First-principles data

Calculations on gallium on the manganese site (GaMn) in MnS in No. 166 (1-in-14 replacement) with DFT-r2SCAN (remark: doubtful) yield an energy of substitution of 1.63 eV.
In experiments on unstrained MgF2 (P42/mnm), the optical gap is 11.8 eV (single crystal, approximate one-photon absorption edge). Calculations on sellaite (MgF2) (+2% uniaxial deformation along [001]) with DFT-HSE06 yield a computed band gap Eg of 9.23 eV.
Calculations on AuCs5Te2 in No. 63 with DFT-PBE yield a ρ_calc of 2.98 g/cm^3, a signed distance to the hull of all other phases (positive above) of 82 meV/atom and an energy of cohesion of 2.21 eV atom⁻¹.
Calculations on Ga2PdCl6 in No. 225 with r²SCAN+rVV10 yield a conduction-band effective mass of 0.57 mₑ.
Calculations on SnAuLi2 in No. 216 (at the lattice parameters of Li2CuSn) with WC yield a N(E) within ~0.2 eV of EF of 0.227 states/eV per atom and a mean Fermi speed of 11.24 10⁵ m/s.
Calculations on PaBiCs2O6 in No. 225 with DFT-r2SCAN yield a ρ_calc of 8.05 g/cm^3, a signed distance to the hull of all other phases (positive above) of 23 meV/atom and an energy of cohesion of 4.95 eV atom⁻¹.
With DFT-r2SCAN, we obtain for NiTiP in No. 62 a ρ_calc of 6.19 g/cm^3, an energy of cohesion of 5.37 eV atom⁻¹ and a N(EF) of 0.625 per eV per atom.
With DFT-HSE06, we obtain for Tl3SbO3 in No. 160 a cell volume per atom of 23.2 Å³ per atom.
Calculations on IrHf3 in No. 223 with DFT-PBE yield a ρ_calc of 15.55 g/cm^3, an energy of cohesion of 7.06 eV atom⁻¹ and a N(EF) of 1.25 per eV per atom.
With DFT-HSE06, we obtain for SnPdS in No. 29 a computed minimum direct band gap of 0.61 eV.
With DFT-PBEsol, we obtain for Li in Im-3m (-0.8% biaxial strain in the (001) plane) a resistivity–mean free path product in the basal plane of 9.425 10⁻¹⁶ Ω m², a ρ0 × λ (∥ c) of 9.446 10⁻¹⁶ Ω m², an E_strain of -0.083 meV/atom and a mean biaxial stress (tension positive) of 0.045 GPa.
Calculations on BAlP2 in No. 160 with PBEsol on HSE06 bands + spin-orbit coupling yield an electron mobility (directional average, 300 K) of 468.1 cm²/(V s), an ab-plane electron mobility μe at T = 300 K of 399.8 cm²/(V s), an electron mobility along the c axis at 300 K of 604.5 cm²/(V s), a directionally averaged hole mobility at 300 K of 275.1 cm²/(V s), a 300 K ab-plane hole mobility μh of 369.3 cm²/(V s) and a hole mobility along the c axis at 300 K of 86.63 cm²/(V s).
In experiments on SiO2 (amorphous), the mean surface energy is 0.259 J/m² (296 K, heat of solution). With non-SCC DFTB (tight binding), we obtain for the (110) surface of orthorhombic tridymite (SiO2) in C2221 (4.4 Å film) a surface energy of 0.71 J m-2.
As measured, MnNiZnO4 (spinel, Fd-3m) has a saturation moment per atom of 0.124 μB (4.2 K). With r²SCAN+U, we obtain for MnNiZnO4 in No. 74 a maximum local moment m_max of 2.64 Bohr magnetons, a magnetization of 0.16 T and an energy change from FM to the most stable non-FM ordering of -34 meV per magnetic atom.
With DFT (LDA), we obtain for ordered Ga0.5Sc0.5N in No. 156 a cell volume per atom of 12.5 Å³ per atom.
With HSE03, we obtain for a sheet of GeBi2SeTe3 (bilayer, one layer rotated by 180°, Se over deeper-lying Te) (remark: doubtful: the step to a band edge, which was taken from another method's bands, may not hold here) a workfunction of 4.11 eV.
With DFT-r2SCAN, we obtain for Rb2SbF5 in No. 63 a ρ_calc of 4.32 g/cm^3, a signed distance to the hull of all other phases (positive above) of -57 meV/atom and an energy of cohesion of 3.88 eV atom⁻¹.
With DFT-r2SCAN, we obtain for Sr3Ti3O12B2 in No. 189 (spin polarisation off) an E_form of -3.20 eV atom⁻¹.
With DFT-PBE, we obtain for WS3 in No. 63 an E_form of -0.16 eV atom⁻¹.
In experiments on GaP (F-43m), the volume is 20.24 Å³/atom (diffraction). Calculations on GaP with DFT-r2SCAN yield a cell volume per atom of 20.6 Å³ per atom.
Calculations on Ba2N in No. 166 with r²SCAN+rVV10 yield an E_form of -0.64 eV atom⁻¹.
With DFT-PBEsol, we obtain for Ca2PI in No. 166 a G_Hill of 23.16 GPa, a Young's modulus (Voigt–Reuss–Hill average) of 57.42 GPa, an elastic stiffness constant C11 of 76.16 GPa, an elastic stiffness constant C12 of 21.35 GPa and an elastic stiffness constant C13 of 20.48 GPa.
Calculations on Ca2FeIrO6 in P21/c with r²SCAN+rVV10 yield a ρ_calc of 6.29 g/cm^3, a signed distance to the hull of all other phases (positive above) of 6 meV/atom and an energy of cohesion of 5.55 eV atom⁻¹.
With DFT-r2SCAN, we obtain for IrVGe in No. 62 (spin polarisation off) an E_form of -0.34 eV atom⁻¹.